We ran MACE-MPA-0 (machine-learned potential) on MgBeZn2Te4 (R3m) (-2.4% biaxial strain in the (10-10) plane, other dimensions held) (remark: without LO-TO splitting) and found that its highest zone-center phonon frequency is 496 cm-1.
We ran DFT-PBEsol on TaFe2Rh (I4/mmm) (lattice parameters set to CrFe2Rh values) and found that its lowest optical phonon at the zone centre (negative if imaginary) is 170.7 cm⁻¹.
We ran DFT-r2SCAN on Ni3InGa2 (P6/mmm) (remark: metallic, and in good metals electrons carry most of the heat) and found that its electronic thermal conductivity by Wiedemann Franz at 300 K is 82 W/(m K), its bulk over shear modulus is 1.89, its longitudinal sound speed is 5.39 km/s, its transverse sound speed is 3.00 km/s, its mean sound speed is 3.34 km/s, its Debye temperature is 406 K and its minimum lattice thermal conductivity is 1.1 W/(m K).
When D019 Fe3Sn (P63/mmc) is calculated with DFT-r2SCAN, the nearest neighbours (Fe–Fe) is 2.48 Å and the nearest neighbours (Fe–Sn) is 2.75 Å.
When the (111) face of NiRu8Zn7Sb8 (Fm-3m) (ISPIN = 1) is calculated with r2SCAN+rVV10, the surface energy is 1.5 J/m2.
We ran DFT-r2SCAN on ZrAgAl (Cmcm) and found that its mean Bader charge (Zr) is 1.16 e, its mean Bader charge (Ag) is -0.72 e and its mean Bader charge (Al) is -0.44 e.
We ran HISS on stannite Cu2HgSnSe4 (I-42m) and found that its volume is 25 Å³/atom. In the lab, it shows a volume of 24.25 Å³/atom (diffraction).
When Ni5BiTe2 (I4/mmm) is calculated with DFT-r2SCAN, the density of states within about 0.2 eV of the Fermi level is 0.674 states/eV per atom.
When Ba2SrSn2Sb4 (C2/m) is calculated with PET-OMat-S (machine-learned potential) (remark: without LO-TO splitting), the highest zone-center phonon frequency is 126 cm-1.
We ran DFT-r2SCAN on K2CeAs2O6 (P-3m1) and found that its electron density of states mass is 48 m_e, its effective density of conduction states at 300 K is 8.3e+21 per cm³, its distance to the next conduction band is 0.18 eV, its hole mass is 3.0 m_e, its hole density of states mass is 7.6 m_e and its effective density of valence states at 300 K is 5.2e+20 per cm³.
When TiV4C (I4/mmm) is calculated with DFT-PBEsol, the formation energy is -0.3 eV/atom.
We ran DFT-r2SCAN on Ta4CuSi (I422) and found that its quadrupole coupling size (Cu) is 16.4 MHz, its highest NQR line (Cu) is 8.21 MHz, its field gradient Vzz (Si) is 2.21 ×10²¹ V/m² and its field gradient's asymmetry (Si) is 0.00.